BiCuCo (F-43m) was studied in optPBE-vdW, where its average volume per atom equals 19.5 Å³ per atom.
GaZn2Rh5Y2 (P4/mbm) was studied in DFT-r2SCAN, where its average volume per atom equals 16.2 Å³ per atom.
Experiment gives PtTi (Pm-3m) a volume of 16.26 Å³/atom (diffraction). alpha-PtTi was studied in DFT-r2SCAN, where its average volume per atom equals 15.5 Å³ per atom.
Within DFT-PBEsol, Sn3Cu3Pd4Ni2 (P3m1) (under 2 GPa pressure) is found to have an average volume per atom of 14.3 Å³ per atom.